| Formula | Space group | System | Functional | Result | measured |
|---|---|---|---|---|---|
| Ta2MoWN2 | P21/m | 2 + 2 superlattice | PBEsol | volume 12 Å³ per atom | - |
| intermetallic NiPd4Zn3 | P4/mmm, no. 123 | - | r2SCAN | mean Bader basin volume (Ni) 11.2 Å³; mean Bader basin volume (Pd) 16.2 Å³; mean Bader basin volume (Zn) 10.9 Å³ | - |
| AgGaS2 | Pna21 | - | GW (G0W0 from r²SCAN) | computed band gap 2.5 eV | AgGaS2 (Pna21): band gap 2.7 eV (nanostructure, 295 K, optical absorption) |
| Nb3NiRu2 | Cmmm | - | r2SCAN | states at the Fermi level 0.50 per eV per atom | - |
| gadolinium indium bromide (GdInBr6) | C2, no. 5 | - | r²SCAN+rVV10 | hole mass within layers 4.1 m_e; hole density of states mass 2.4 m_e; effective density of valence states at 300 K 9.2e+19 per cm³; distance to the next valence band of its spin 0.09 eV; distance to the valence top of the other spin 0.05 eV | - |
| intermetallic LaGa6 | P4/mmm, no. 123 | - | r2SCAN | density 6.51 g/cm³; energy above competing phases 14 meV/atom; cohesive energy 3.40 eV/atom; states at Fermi level 0.18 per eV per atom | - |
| intermetallic Pd2InSn | Pmmn, no. 59 | - | r2SCAN | states at the Fermi level per eV per atom of its element (Pd 4d) 0.24; states at the Fermi level per eV per atom of its element (In 5s) 0.085; states at the Fermi level per eV per atom of its element (In 5p) 0.43; states at the Fermi level per eV per atom of its element (Sn 5s) 0.081; states at the Fermi level per eV per atom of its element (Sn 5p) 0.65 | - |
| thallium lead indium bromide (TlPbIn2Br6) | R3, no. 146 | - | HSE06 | sizes of the largest moments within atomic spheres (In) 0.30 μB | - |
| francium lead fluoride (FrPbF5) | Imma, no. 74 | - | r2SCAN | mean electron mass 0.86 electron masses | - |
| intermetallic ZrNiAl | P-62m, no. 189 | - | PBEsol, harmonic | lowest optical phonon at Γ (negative if imaginary) by PBEsol 144 cm⁻¹; highest phonon at Γ without the LO shift by PBEsol 334 cm⁻¹; lowest phonon among the waves that double the cell (negative if imaginary) by PBEsol -29 cm⁻¹; most imaginary phonon (negative, or 0 if there is none) by PBEsol -29 cm⁻¹; top of the phonon spectrum by PBEsol 368 cm⁻¹ | - |
| intermetallic Ca6Ir2Ag | Immm, no. 71 | point defect V(Ir)^×, Wyckoff 4i, x = 0, y = 0, z = 0.38, iridium-rich growth | r2SCAN | defect formation energy 1.0 eV | - |
| manganese chromium oxide (Mn5CrO8) | C2/m, no. 12 | - | r²SCAN+U | elastic constant (C46) 15.5 GPa | - |